Tables give the ionization potential of indium as 5.79 eV.

In the gas phase, tin has an ionization potential of 7.34 eV as a free atom.

For antimony, the ionization potential is 8.61 eV.

The measured ionization potential of tellurium is 9.01 eV.